Computed values

With r2SCAN+rVV10, we obtain for monoclinic NpSe$_{2}$I$_{2}$ (space group C2/m, monoclinic) a computed least direct gap of 0.78 eV and a computed band gap with spin-orbit coupling of 0.73 eV. With r²SCAN, we obtain for monoclinic Al$_{2}$Zn$_{3}$Pd$_{2}$ (space group C2/m, monoclinic) a shear modulus of 53.9 GPa, a Young's modulus of 143 GPa, a Poisson ratio of 0.33, a density of 7.76 g/cm³, a hydrostatic bulk modulus of 137 GPa and a universal anisotropy index of 3.3. Calculations on rhombohedral Sn$_{2}$CdAs$_{2}$ (space group R-3m, rhombohedral) with r2SCAN+rVV10 yield a bulk modulus of 59 GPa. Calculations on Cs2HgCl4 (space group Pnma) with r²SCAN yield a formation energy of -1.67 eV/atom. With r²SCAN, we obtain for orthorhombic SnRh$_{4}$As$_{3}$ (space group Imm2, orthorhombic) a reflectance (450 nm) of 46 %, a reflectance (550 nm) of 51 %, a reflectance (633 nm) of 52 % and a reflectance (650 nm) of 52 %. With r2SCAN+U, we obtain for BaCrF5 (space group P212121) a bulk modulus of 49 GPa. Calculations on tavorite LiCrPO$_{4}$F with r2SCAN+U yield a hole mass (at 8° from b) of 1.6 m_e and a hole mass (at 18° from [111]) of 4.6 m_e. With r²SCAN, we obtain for Na2Zn2Si2O7 (space group Ama2) a vibrational free energy (50 K) of 77 meV/atom, a vibrational free energy (100 K) of 75 meV/atom, a vibrational free energy (200 K) of 66 meV/atom, a vibrational free energy (298 K) of 50 meV/atom, a vibrational free energy (600 K) of -34 meV/atom and a vibrational free energy (1000 K) of -199 meV/atom. Calculations on hexagonal AlSe (space group P6$_{3}$/mmc, hexagonal) with r2SCAN+rVV10 yield a shear modulus of 18 GPa and a Young's modulus of 46 GPa. In the lab, CuAsSe (Pbcn) shows a volume of 21.29 Å³/atom (diffraction). Calculations on orthorhombic CuAsSe (space group Pnma, orthorhombic) with GGA-PBEsol yield a volume of 21.1 Å³/atom. Calculations on tetragonal Ga$_{2}$W$_{3}$ (space group P4/mbm, tetragonal) with r²SCAN yield a density of 15.22 g/cm³, a cohesive energy of 5.60 eV/atom and a states at Fermi level of 0.524 per eV per atom. Calculations on La8CoPdPt2 (space group P2/m) with r²SCAN yield a plasma frequency of 1.97 eV, a rms Fermi velocity of 2.62 ×10⁵ m/s, a resistivity times mean free path of 36.4 ×10⁻¹⁶ Ω m², a lowest plasma frequency of 1.70 eV, a highest plasma frequency of 2.32 eV and a resistivity times mean free path along best axis of 28.0 ×10⁻¹⁶ Ω m². With r2SCAN+rVV10 with HSE06 band edges, we obtain for the α-GaGeTe(0001)/cubic CdS(111)A interface a valence offset (film less substrate) of 0.648 eV and a conduction offset (film less substrate) of -0.658 eV. With HSE, we obtain for monoclinic AuSe (space group C2/m, monoclinic) a computed least direct gap of 1.97 eV. Calculations on Ag2BeSiTe4 (space group I-42m, #121) with r2SCAN, on the structure from r2SCANh yield an electronic permittivity in r2SCAN of 9.32. Calculations on triclinic ThPbLi$_{2}$Br$_{8}$ (space group P-1, triclinic) with r2SCAN+rVV10 shifted to the HSE06 gap yield a refractive index at 589 nm (at 31° from b) of 1.92, a refractive index at 589 nm (at 44° from c) of 1.99 and a refractive index at 589 nm (at 46° from c) of 2.01. Calculations on orthorhombic ordered GeSe$_{0.75}$S$_{0.25}$ (space group Pmn2$_{1}$, orthorhombic) with r2SCAN + SOC (remark: The undoped crystal's own electrons and holes change the coefficient by 10 μV/K or more up to 10¹⁸ per cm³ at 900 K, and the second set's often at heavier doping and lower temperature too. Those values hang on the gap, and on giving electrons and holes the same relaxation time. r2SCAN usually makes a gap too narrow. HSE06 gives these bands a gap of 1.11 eV) yield a undoped Seebeck coefficient (600 K) of 100 μV/K and a undoped Seebeck coefficient (900 K) of 52 μV/K. With r2SCAN+rVV10, we obtain for triclinic GeTeSe (space group P1, triclinic) a bulk modulus of 22 GPa. With r²SCAN, we obtain for Mg5Au3In (space group P63/mcm) a permittivity at 633 nm (ε1) of -25 and a permittivity at 633 nm (ε2) of 15. With HSE06 with spin-orbit coupling where it matters, at 300 K, we obtain for triclinic RuBiO$_{5}$ (space group P1, triclinic) (remark: without spin-orbit coupling) a density-of-states mass of the electrons in HSE06 of 1.75 mₑ. With r²SCAN, we obtain for orthorhombic AlBa$_{2}$Ge$_{2}$ (space group Ibam, orthorhombic) a quadrupole coupling size (Al) of 3.43 MHz, a highest NQR line (Al) of 1.01 MHz, a field gradient Vzz (Ge) of -2.78 ×10²¹ V/m², a field gradient's asymmetry (Ge) of 0.42, a quadrupole coupling size (Ge) of 13.2 MHz and a highest NQR line (Ge) of 2.16 MHz. Calculations on monoclinic ordered Ba$_{0.75}$Sr$_{0.25}$C$_{2}$ (space group C2, monoclinic) with GGA-PBEsol yield a lowest optical phonon at the zone centre (negative if imaginary) of 47.86 cm⁻¹. Calculations on orthorhombic SnPd$_{2}$Ca$_{2}$ (space group Immm, orthorhombic) with r²SCAN yield a mean Bader charge (Ca) of 1.38 e, a mean Bader charge (Pd) of -1.11 e and a mean Bader charge (Sn) of -0.55 e. With r²SCAN, we obtain for Y replacing Ca neighboring a vacant F site (Y$_\text{Ca}$–Va$_\text{F}$) in fluorite CaF$_{2}$ (remark: at or just beyond a band edge in HSE06) a transition level above valence band (-1/-2) of 8.39 eV.